DFT results

r2SCAN+U gives InMoF$_6$ (No. 148) a shear modulus of 21.5 GPa, an elastic modulus (E) of 49.6 GPa, a Poisson coefficient of 0.16, a mass density of 4.68 g/cm3, a hydrostatic bulk modulus of 19.5 GPa and a universal anisotropy index (5G_V/G$_R$ + K$_V$/K$_R$ − 6) of 5.4.

r2SCAN+D4+SOC gives a nanosheet of CuBi (No. 51) (1 layer) a calculated band-gap energy of 0.00 eV. In experiments on bulk CuBi (phase not stated), the band gap is 0 eV (a metal, no gap).

r2SCAN predicts that CeRhSn (P-62m) has a Sn-site V$_{zz}$ of 8.53 ×10²¹ V/m² and an asymmetry parameter η of the Sn EFG tensor of 0.54.

r2SCAN gives CsNa3Pa4O12 (Im-3) an electron effective mass m$_n$* (density of states) of 4.8 m₀, an effective density of states at the conduction band edge at 300 K of 2.6e+20 cm^-3, a spacing of the two lowest CBs of 0.09 eV, a hole eff. mass of 1.6 m₀, a hole DOS mass m$_{dh}$ of 3.7 m₀ and a valence-band effective DOS at 300 K of 1.8e+20 cm^-3.

r2SCAN gives Ba$_3$Al$_2$Ge$_2$ (No. 71) a phonon energy ħω below which 50% of the resistivity ρ(77 K) arises of 11 meV.

r2SCAN0 predicts that Pb2CrO5 (C2/m) has an atomic volume of 16.1 Å3/atom. Measurements on it find a volume of 16.03 Å³/atom (diffraction).

HSE06 gives PtAl2Br4Cl4 (C2/m) a calculated band-gap energy of 3.30 eV.

r2SCAN predicts that MnRh$_4$In$_3$ (No. 123) has an ω$_p$ of 4.09 eV, a v$_F$,rms of 7.38 ×10⁵ m/s, a ρ·λ of 23.9 ×10⁻¹⁶ Ω m², a min. plasma freq. of 4.00 eV, an ω$_p$,max of 4.14 eV and a ρ × λ (best axis) of 23.4 ×10⁻¹⁶ Ω m².

r2SCAN+U predicts that LiCr$_2$AsO$_6$ (No. 146) has a magnetic moment of 0.60 Bohr magnetons per atom.

PBEsol predicts that ordered Zr$_{0.75}$Ti$_{0.25}$ (No. 221) has an incompressibility of 100 GPa.

r2SCAN gives SrPdAgZn (No. 160) a worst-axis ρ$_{0λ}$ of 24.5 ×10⁻¹⁶ Ω m².

r2SCAN gives AgMg$_2$WO$_6$ (No. 14) an incompressibility of 137 GPa.